DFT results

LiCd2InTe4 (I-42m, tetragonal) / HSE06+D3 / calculated band-gap energy 2.14 eV
Ca2Ta2O7 (calcium pyrotantalate) (Cmc21, orthorhombic) / HSE06 / calculated band-gap energy 4.59 eV
Sr2RuN3 (C2/c, monoclinic) / HSE06 / calculated band-gap energy 0.00 eV
Rb2Al2Sb3 (C2/m) / HSE06 / calculated band-gap energy 0.00 eV
VNiCl4I2 (C2/m) / HSE06 (remark: doubtful) / calculated band-gap energy 0.85 eV
Nd2WO6 (neodymium oxytungstate) (C2/c, monoclinic) / HSE06 (remark: 4f levels left out) / calculated band-gap energy 4.14 eV
Be2PN3 (Cmc21) / MVS / calculated band-gap energy 5.73 eV
TbMoB4 (Pbam) / HSE06 (remark: 4f levels left out) / calculated band-gap energy 0.47 eV
Cs2Cd2O3 (P21/c, monoclinic) / HSE06 / calculated band-gap energy 2.12 eV
CdZnSSe (Pmn21, orthorhombic) / HLE16 / calculated band-gap energy 2.57 eV; vs experimental value: Cd0.5Zn0.5S0.5Se0.5 (wurtzite, P63mc): band gap = 2.45 eV (film, 300 K, optical transmission)
C3H3N7O3 (P-1), +1.6% biaxial strain in the (100) plane, other dimensions held / CAM-B3LYP / calculated band-gap energy 7.52 eV
Rb3V2Br9 (P63/mmc, hexagonal) / HSE06 / calculated band-gap energy 2.14 eV
HfO1.875Se0.125 (P21/c, monoclinic), configurationally random alloy / HSE06 / calculated band-gap energy 3.91 eV
SnPtSSe3 (P3m1, trigonal) / optB88-vdW / calculated band-gap energy 0.00 eV
NaAlSbH (R-3m) / HSE06 / calculated band-gap energy 2.15 eV
LaCdAsO (P4/nmm, tetragonal) / HSE06 / calculated band-gap energy 1.84 eV